Compound & Symmetry & System & Theory & Cell volume per atom [Å^3/atom] & experiment \\
\hline
ScMnFe2Co2 intermetallic & Imm2 & - & GAM & 14 & - \\
La2NiGa3 & Cm & - & r2SCAN & 21 & - \\
Cs3SmEr2Se6 & C2/m & - & r2SCAN+rVV10 & 32 & - \\
TlSe-type InGaSe2 & - & +3.6% biaxial strain in the (001) plane & PBEsol & 26 & - \\
indium sulfide In6S7 & P21/m & - & r2SCAN+rVV10 & 23 & volume 22.86 Å³/atom (diffraction) \\
Sr4NiPd3B4N4 & Pm & - & r2SCAN & 16 & - \\
Cr4Mn3 intermetallic & I4/mmm & - & r2SCAN & 14 & - \\
Ge3Al5 & Cmmm & - & r2SCAN & 17 & - \\